DFT results

| Formula | Space group | System | Functional | Remark | Result | expt. |
|---|---|---|---|---|---|---|
| TaMn2Pd8 | C2/m | - | r²SCAN | - | Fermi-level density of states g(EF) in the presence of SOC 0.49 per eV per atom | - |
| CrPt5 | P-62m | - | r²SCAN | - | Fermi-level density of states g(EF) in the presence of SOC 1.11 per eV per atom; cohesive energy per atom with spin-orbit coupling (SOC) 5.01 eV per atom | - |
| YNiGeSi | Cmcm | - | r²SCAN | metallic, and in good metals electrons carry most of the heat | ratio of bulk modulus to shear modulus 1.96; longitudinal sound velocity vL 5.72 km s⁻¹; transverse acoustic velocity 3.15 km s⁻¹; Debye velocity 3.51 km s⁻¹; Debye temperature 409 K; amorphous limit of the lattice thermal conductivity 1.0 W m-1 K-1 | - |
| orthorhombic ZnSiN2 | - | N_i, under the most favorable growth conditions for the defect | r2SCAN with HSE06 band edges | - | formation energy E_f of the defect with charge -3 for a Fermi level at the top of the valence band 18.62 eV | - |
| Tl2MoF6 | P-3m1 | - | r2SCAN+U shifted to the HSE06 gap | - | calculated energy difference ΔE (absorption onset minus band gap) 1.89 eV; direct absorption onset at α = 10 μm⁻¹ 5.75 eV; coefficient of direct absorption for 589 nm light 0.00 per μm; maximum theoretical PV efficiency for a 0.5-micrometer-thick absorber (direct absorption only) 1.3 % | - |
| Ba2SeS | R-3m | - | r2SCAN+rVV10 | - | u_rms of Ba along c at 298 K 0.101 Å; r.m.s. amplitude of thermal vibration of Ba transverse to the c-axis at T = 298 K 0.101 Å; u_rms of Se along c at 298 K 0.104 Å; r.m.s. amplitude of thermal vibration of Se transverse to the c-axis at T = 298 K 0.105 Å; u_rms of S along c at 298 K 0.107 Å; r.m.s. amplitude of thermal vibration of S transverse to the c-axis at T = 298 K 0.107 Å | - |
| Na3BiSe4 | Cmmm | - | PBEsol | - | density ρ 4.916 g cm⁻³; avg. NN distance rNN 2.916 Å; unit-cell edge length a 9.528 Å; b lattice parameter 11.85 Å; c lattice constant 3.554 Å; average distance from the Na site to its first coordination shell 3.010 Å | - |
| RbKCrO3 | P-1 | - | r2SCAN+U | - | NV (300 K) 5.6e+20 cm⁻³; VB1–VB2 splitting in the spin channel of the VBM 0.26 eV; depth of the opposite-spin valence-band top below the VBM 1.70 eV | - |
| CdAl4SbAs3Se | Pm | (100)-plane biaxial strain: +1.5% | PET-OMat-S (machine-learned potential) | - | E(ε) − E(0) 4.360 meV per atom; mean biaxial stress (tension positive) 1.776 GPa | - |
| C5H8BF3N2 | P21/m | - | r2SCAN+rVV10 | - | mean C Bader volume 9.6 Å3; mean H Bader volume 5.9 Å3; mean B Bader volume 1.2 Å3; mean N Bader volume 10.9 Å3; mean F Bader volume 15.9 Å3 | - |
| WRh3 | I4/mmm | (1 0 0) surface plane, 9.5 Å slab | SOGGA | - | work function Φ 4.89 eV | - |
| Cu2MgSiSe4 | I-42m | electrons | r2SCAN + spin-orbit coupling | - | maximum power factor divided by relaxation time at 300 K with a Seebeck coefficient magnitude of at least 100 μV/K 1.6 ×10¹⁰ W/(m K² s); maximum power factor divided by relaxation time at 600 K with a Seebeck coefficient magnitude of at least 100 μV/K 4.3 ×10¹⁰ W/(m K² s) | - |
| BaCa3Mg2 | P4/mmm | - | r²SCAN | - | net magnetization 0.00 Bohr magnetons per atom | - |
| MoFe2Ga4 | I4/mmm | (1 0 1) surface plane | r²SCAN | - | work function Φ 4.20 eV | - |
| Ti2NbO5 | Pca21 | - | r2SCAN+U | the magnetic order is undecided | net magnetization 0.00 Bohr magnetons per atom | - |
| ZnGaAsO | Pca21 | - | HSE06 | - | calculated E_gap 1.09 eV | - |
| CuZnPtO4 | Imma | - | r²SCAN | - | rms displacement of Pt along the a axis at 298 K 0.059 Å; u_rms(Pt) along b at 298 K 0.049 Å; u_rms of Pt along c at 298 K 0.058 Å; rms displacement of O along the a axis at 298 K 0.076 Å; u_rms(O) along b at 298 K 0.069 Å; u_rms of O along c at 298 K 0.081 Å | - |
| GaSiO3 | P-31m | - | HSE06 with spin-orbit coupling | - | calculated E_gap 5.44 eV | - |
| Li4TaNb3O12 | R3 | Ta_Nb, crystallographic site 3a located at 0, 0, 0.11 | DD-RSH-CAM | further charges may be stable | transition level (4+/2+) above Ev 1.70 eV; transition level (4+/2+) below Ec 4.55 eV; transition level (2+/0) above Ev 1.82 eV; transition level (2+/0) below Ec 4.42 eV | - |
| ScZnNiIn | F-43m | - | MACE-MPA-0 (machine-learned potential) | - | enthalpy of formation -0.36 eV per atom | - |
| LaPt2B | P6222 | - | PBEsol + spin-orbit coupling | - | Tc with μ* = 0.10 0.15 K; Tc with μ* = 0.16 0.00 K | - |
| Ba2SiGeTe6 | P-1 | P-1 ordering, 100% unlike pairs | PBEsol | - | CBM effective mass 0.37 m₀ | - |
| Pb9Sb8S21 | C2/c | - | HSE06 | - | calculated lowest direct bandgap 2.341 eV | band gap = 1.5 eV (powder, diffuse reflectance absorption edge) |
| a-Se31Ga25As24Ge20 | - | - | r²SCAN | a learned potential made the glass | total dielectric constant (electronic + ionic) 17.440 | - |
| KH3PO3F | P21/c | - | r²SCAN | - | K 3p PDOS per atom integrated over occupied states 6.0; occupied K 3p band center relative to the valence band maximum -10.29 eV; H 1s PDOS per atom integrated over occupied states 0.6; occupied H 1s band center relative to the valence band maximum -4.66 eV; P 3p PDOS per atom integrated over occupied states 1.5; occupied P 3p band center relative to the valence band maximum -4.73 eV | - |
| ZnBeTe2 | I-42d | (102) surface | r2SCAN+rVV10 | - | surface energy σ 0.50 J m-2 | - |
| Zr2VNi | P4/mmm | - | r²SCAN | - | interband imaginary permittivity ε″ at 0.5 eV 91; interband imaginary permittivity ε″ at 0.75 eV 49; interband imaginary permittivity ε″ at 1 eV 28; interband imaginary permittivity ε″ at 1.25 eV 26; interband imaginary permittivity ε″ at 1.5 eV 29; interband imaginary permittivity ε″ at 2 eV 22 | - |
| NbSn2 | Fddd | - | HSE06 | - | calculated E_gap 0.00 eV | band gap = 0 eV (a metal, no gap) |
| orthorhombic LaFeO3 | Pnma | - | r2SCAN+rVV10 | in its own antiferromagnetic order | net magnetization 0.00 Bohr magnetons per atom | saturation moment per atom = 0.0088 μB (orthorhombic perovskite, single crystal, in a saturating field, weak ferromagnetic moment of canted antiferromagnet) |
| SrMgSn6 | Amm2 | - | r²SCAN | - | CIELAB lightness L* 85; a* 0.00; colour coordinate b* -3; CIE 1976 a,b chroma 3 | - |
| AgScSe2 | Cm | - | r²SCAN | - | enthalpy of formation -1.23 eV per atom | - |
| KAcSeTe | R3m | - | r²SCAN | - | lowest ω_opt(Γ) (< 0 if imaginary) 80.14 cm-1; mean clamped-ion dielectric constant 4.880; directionally averaged long-wavelength refractive index 2.209; optical birefringence (extraordinary minus ordinary) -0.266 | - |